HSE06+D3 run on hexaiodobenzene (C6I6), (001) biaxial strain, ε = -0.75% finished: volume = 26.7 Å³/atom [expt.: unstrained C6I6 (P21/c): volume 25.07 Å³/atom (100 K, diffraction)]
r2SCAN+rVV10 run on C6H10FNO4 (No. 2) finished: volume = 8.6 Å³/atom [expt.: volume 9.07 Å³/atom (120 K, diffraction)]
r2SCAN+U run on SnCr2TeO8 (No. 65) finished: volume = 10.9 Å³/atom
r2SCAN+rVV10 run on MgAl2Ge4As2Te2 (P-3m1) finished: volume = 24.8 Å³/atom
r²SCAN run on UKRbO4 (No. 107) finished: volume = 18.4 Å³/atom
r2SCAN+rVV10 run on C13H18N2O (No. 4) finished: volume = 8.5 Å³/atom
GGA-PBEsol run on PbPdMgLi (No. 216) finished: volume = 17.7 Å³/atom
r2SCAN+rVV10 run on Y6InAs2Te3 (C2/m) finished: volume = 27.6 Å³/atom